DFT results

Crystal, Symmetry, measured, Method, Remark, Pugh ratio (K/G), Longitudinal wave speed cL [km/s], Transverse speed of sound [km/s], Debye velocity [km/s], Debye temperature [K], "κph,min [W/m·K]"
CaLa2Al9, R-3m, -, r2SCAN meta-GGA, "metallic, and in good metals electrons carry most of the heat", 2.20, 5.46, 2.90, 3.24, 350, 0.82
MnP2O6, C2/c, -, r2SCAN+U, -, 1.94, 5.59, 3.09, 3.44, 439, 1.2
Sc5WRu6, Cmmm, -, r2SCAN meta-GGA, "metallic, and in good metals electrons carry most of the heat", 2.05, 5.74, 3.12, 3.48, 411, 1.1
C12H8Cl2N2Pb, C2/c, -, r2SCAN+rVV10, -, 3.01, 2.73, 1.31, 1.47, 190, 0.56
triclinic IrTe2, -, "IrTe2 (C2/m): Debye temperature 240 K (polycrystal, calorimetric, low-temperature specific heat)", r2SCAN+rVV10, "metallic, and in good metals electrons carry most of the heat", 1.79, 3.26, 1.85, 2.05, 211, 0.46
SmMo2SbO9, C2/c, -, r2SCAN meta-GGA, -, 1.83, 4.22, 2.37, 2.64, 311, 0.78
VMnGe, Pnma, -, r2SCAN meta-GGA, "metallic, and in good metals electrons carry most of the heat", 1.81, 4.78, 2.69, 3.00, 368, 0.96
Pd6Sn2Se, P-62m, -, r2SCAN meta-GGA, "metallic, and in good metals electrons carry most of the heat", 4.11, 4.19, 1.80, 2.03, 236, 0.66
La2Sc2In2O, I4/mmm, -, r2SCAN meta-GGA, "metallic, and in good metals electrons carry most of the heat", 1.54, 4.45, 2.62, 2.91, 296, 0.63
Y2FeNi2, Immm, -, r2SCAN meta-GGA, "metallic, and in good metals electrons carry most of the heat", 2.69, 4.60, 2.29, 2.57, 291, 0.74
InTeS, P21/c, -, r2SCAN+rVV10, -, 2.32, 3.27, 1.71, 1.91, 188, 0.41
BaCa5Ag2, Immm, -, r2SCAN meta-GGA, "metallic, and in good metals electrons carry most of the heat", 2.86, 3.18, 1.55, 1.74, 155, 0.31